Computed values

Compound, Space group, System, lab value, Theory, Remark, Result
Pd5AuZn6, Cmmm, -, -, DFT-r2SCAN, -, states at Fermi level with spin-orbit coupling 0.23 per eV per atom
Zn2MoO4(TeO3), P21, -, -, DFT-r2SCAN, signs depend on the cell's orientation, electrons' part of the Pockels coefficient (r32) 0.12 pm/V; electrons' part of the Pockels coefficient (r43) 0.12 pm/V; electrons' part of the Pockels coefficient (r52) -0.17 pm/V; electrons' part of the Pockels coefficient (r41) -0.17 pm/V; electrons' part of the Pockels coefficient (r12) 0.27 pm/V; electrons' part of the Pockels coefficient (r63) -0.17 pm/V
ordered TiTa0.5Nb0.5Ge, P-4m2, -, -, rev-vdW-DF2, -, formation energy -0.43 eV per atom
BaSn3S4, Pm, -, -, the RPA on formation and cohesion (on r2SCAN's orbitals), -, cohesive energy by the RPA 3.82 eV per atom
TaPtS5, Cmcm, holes, -, r2SCAN + SOC, "The undoped crystal's own electrons and holes change the coefficient by 10 μV/K or more up to 10²⁰ per cm³ at 300 K, up to 10²¹ at 600 K and up to 10²¹ at 900 K, and the second set's often at heavier doping and lower temperature too. Those values hang on the overlap, and on giving electrons and holes the same relaxation time. r2SCAN can close a real gap. HSE06 gives these bands no gap", Seebeck coefficient at 900 K (doping 1e+19 per cm³) 5 μV/K; Seebeck coefficient at 900 K (doping 1e+21 per cm³) 11 μV/K
C-type Y2O3, -, missing O atom paired with N substituting for O, -, DFT-HSE06, -, metastable transition level above valence band (+4/+3) 1.50 eV; metastable transition level below conduction band (+4/+3) 4.16 eV; metastable transition level above valence band (+3/+2) 1.38 eV; metastable transition level below conduction band (+3/+2) 4.28 eV
Cs2PbCeSe4, P2/m, -, -, r2SCAN+rVV10, -, "electrons per atom (filled shells, Ce 4f) 1.0; band centre from the valence band top (filled shells, Ce 4f) -0.93 eV; electrons per atom (filled shells, Se 4p) 4.7; band centre from the valence band top (filled shells, Se 4p) -1.63 eV"
V7Zn, I4/mmm, -, -, PET-OMat-S (machine-learned potential), -, bulk modulus 160 GPa
ordered Cd0.875Zn0.125Se0.625Te0.375, P3m1, "neutral missing Cd atom (site 6 of 7), 48 atoms per supercell", -, DFT-PBEsol, doubtful, net spin moment of the cell 0.163 μB; largest spin moment on one atom 0.031 μB
CdFe2I2Br6, P-3, -, -, r2SCAN+U+rVV10, -, distance to the next valence band of its spin 0.36 eV
CH6N4O4, P21/c, at 6 GPa, "CH6N4O4 (P21/c) at ambient pressure: volume = 9.09 Å³/atom (296 K, diffraction)", PBEsol+D3, -, volume 7.0 Å³ per atom
GdIn3, Pm-3m, -, -, rVV10, -, spin moment of Gd 7.01 μB
Al2TiI6Br2, C2/m, -, -, DFT-HSE06, -, sizes of the largest moments within atomic spheres (Ti) 1.63 μB
BiFeVO5, P-1, -, -, r2SCAN+U, -, "sizes of spin moments (with spin-orbit coupling, Fe) 3.42 μB"
Y4CoZn, C2/c, -, -, DFT-r2SCAN, -, elastic constant (C11) 79.6 GPa; elastic constant (C12) 34.5 GPa; elastic constant (C13) 37.7 GPa; elastic constant (C22) 84.7 GPa; elastic constant (C23) 31.6 GPa; elastic constant (C33) 74.4 GPa
CaIn2Se4, Cccm, -, -, r2SCAN+rVV10, without LO-TO splitting, highest zone-center phonon frequency 256 cm⁻¹
ScPt12Sn3, P4/mmm, -, -, DFT-r2SCAN, -, states at the Fermi level 0.41 per eV per atom
La6CrO12, R-3, -, -, DFT-r2SCAN, -, energy above hull 136 meV/atom; cohesive energy 6.46 eV/atom; density 6.02 g/cm³
Cu3Ge, Pm-3m, -, -, DFT-r2SCAN, -, elastic constant (C11) 195 GPa; elastic constant (C12) 118 GPa; elastic constant (C44) 61.2 GPa
Fe4NiGe2, R-3m, -, -, DFT-r2SCAN, -, interband ε2 (0.5 eV) 30; interband ε2 (0.75 eV) 26; interband ε2 (1 eV) 30; interband ε2 (1.25 eV) 27; interband ε2 (1.5 eV) 24; interband ε2 (2 eV) 17
KNaGeO3, Pna21, -, -, DFT-r2SCAN, -, hole mass (along a) 2.8 m_e; hole mass (along b) 11 m_e; hole mass (along c) 43 m_e
ordered TiS1.25Te0.75, Pm, -, -, HSE06+D3(BJ), -, density of states within about 0.4 eV of the Fermi level 0.210 states/eV per atom
WPdPt, Cmcm, "(100) plane strained biaxially by +3.6%, remaining dimensions unchanged", -, DFT-r2SCAN, -, "density of states within about 0.2 eV of the Fermi level 0.625 states/eV per atom; energy relative to the unstrained cell 74.34 meV/atom; mean in-plane stress, positive in tension 19.99 GPa"
Rb5Tc2O6, C2/c, -, -, DFT-r2SCAN, -, net magnetic moment 0.08 μB per atom